chromium tetrafluoride (I4_1md) | r2SCAN | average volume per atom 11.9 Å3/atom; vs lab value: CrF4 (C2/c): volume = 12.42 Å³/atom (diffraction)
BaHfV2O8 (C2/m) | DD-r²SCANH with spin-orbit coupling | theoretical band gap 6.00 eV
NbNBr (Pmmn) | r²SCAN+rVV10 | enthalpy of formation -1.18 eV atom⁻¹
Mg2Zr6Pt (I4/mmm) | r2SCAN | average volume per atom 22.1 Å3/atom
YLF (yttrium lithium fluoride) | an optimally tuned hybrid with spin-orbit coupling | theoretical band gap 13.53 eV; vs lab value: band gap = 10.48 eV
Li3Ga14 (R3m) | r2SCAN | ρ 4.92 g/cm^3 | formation energy ΔE_cp relative to the most competing phases 12 meV/atom | E_coh 2.79 eV atom⁻¹ | DOS at E_F 0.27 per eV per atom
BN (Fm-3m) | r2SCAN | average volume per atom 5.3 Å3/atom; vs lab value: BN (F-43m): volume = 5.91 Å³/atom (diffraction)
NiPtCuAl (P4/nmm) | r2SCAN | average volume per atom 12.6 Å3/atom
KScTe2 (R-3m) | HSE06, on the structure from r²SCAN | HSE06 electronic dielectric constant 6.46
Cu2InAlSe4 (P-3m1), +2.25% uniaxial strain parallel to [11-20] | GLLB-SC | theoretical band gap 1.42 eV
TiMo2 (I4/mmm), (1 1 0) surface plane | PBE | workfunction 4.47 eV
Ba2SnTiO6 (P4/mmm), -1% isotropic strain within the (110) plane | PBE (remark: doubtful) | m_h* (harmonic average over directions) 1.143 m₀
monocalcium aluminate (P2_1/m) | HSE06 | theoretical smallest valence-to-conduction band separation at the same k-point 6.89 eV
YMg2NbO6 (R3) | HSE06 | theoretical smallest valence-to-conduction band separation at the same k-point 5.43 eV
RbLaO2 (R-3m) | LDA | average volume per atom 18.9 Å3/atom; vs lab value: volume = 19.82 Å³/atom (diffraction)
CuSi2P3 (Cmc2_1) | HSE06+D3 | enthalpy of formation -0.25 eV atom⁻¹
ZrTiTaB6 (P-6m2) | r2SCAN | theoretical band gap 0.00 eV
LaZn2 (P6/mmm), [1-100], [0001] shear strain component = +1.5% | PBE+D3(BJ) | DOS near E_F (about ±0.2 eV) 0.828 states/eV per atom | avg. Fermi velocity v_F 4.006 10⁵ m/s
Be2PoTe (Pmc2_1) | HSE06 | theoretical smallest valence-to-conduction band separation at the same k-point 2.62 eV
NaYSe2 (R-3m) | PBEsol | G_H 26.47 GPa | polycrystalline Young's modulus (Hill) 65.43 GPa | stiffness matrix element C11 91.62 GPa | stiffness matrix element C12 24.21 GPa | stiffness matrix element C13 22.59 GPa
bromide of Millon's base (Hg2NBr) | r²SCAN+rVV10 | ρ 7.67 g/cm^3 | formation energy ΔE_cp relative to the most competing phases 391 meV/atom | E_coh 1.81 eV atom⁻¹
LiSrP (P6_3/mmc) | r²SCAN+rVV10 | minimum optical phonon frequency at q = 0 95 cm-1 | highest phonon frequency at Γ with the non-analytical term correction 452 cm-1
La4Bi2S9 (Pnma) | r2SCAN | high-frequency dielectric constant 8.56
TaW2Nb (F-43m) | r2SCAN | electron-phonon coupling strength λ 0.427 | mean free path of electrons at 300 K 10.30 nm
trigonal indium(III) sulfide (P-3m1), +2% isotropic strain within the (0001) plane | PBE+D3(BJ) (remark: doubtful) | average high-frequency dielectric constant 8.170 | long-wavelength index of refraction (isotropic average) 2.858; vs lab value: In2S3 (γ, P-3m1): refractive index = 2.84 (300 K, Sb-doped); unstrained In2S3 (I41/amd): electronic permittivity = 6.5
TaNbC2 (P-6m2), hafnium dopant on a niobium site (HfNb), sublattice concentration 1/8 | r2SCAN (remark: doubtful) | substitution energy E_sub -0.63 eV
CuNiO4, sheet, +2% biaxial strain in its plane | r2SCAN | highest spin magnetic moment among all atomic sites 0.382 μB | strain-induced change in total energy 8.890 meV/atom | average in-plane stress (tensile positive) 3.036 N/m
K2HgO2 (I4/mmm) | PBE0@PBE | theoretical lowest direct bandgap 4.546 eV
Ca2CdWO6 (P2_1/c) | r²SCAN+U | theoretical band gap 3.51 eV
NbTa2 (P-3m1) | r2SCAN | stiffness matrix element C13 151.2 GPa | stiffness matrix element C33 273.7 GPa | stiffness matrix element C44 61.73 GPa | intraband plasma frequency ω_p (isotropic average) 6.843 eV | Drude plasma frequency for light polarized in the basal plane 6.792 eV | ħω_p,c 6.946 eV
LaCu2O4 (C2/c) | r2SCAN | ρ 6.51 g/cm^3 | formation energy ΔE_cp relative to the most competing phases -17 meV/atom
InAlO3 (R32), -3.6% isotropic strain within the (10-10) plane | HSE06@PBE | theoretical lowest direct bandgap 4.381 eV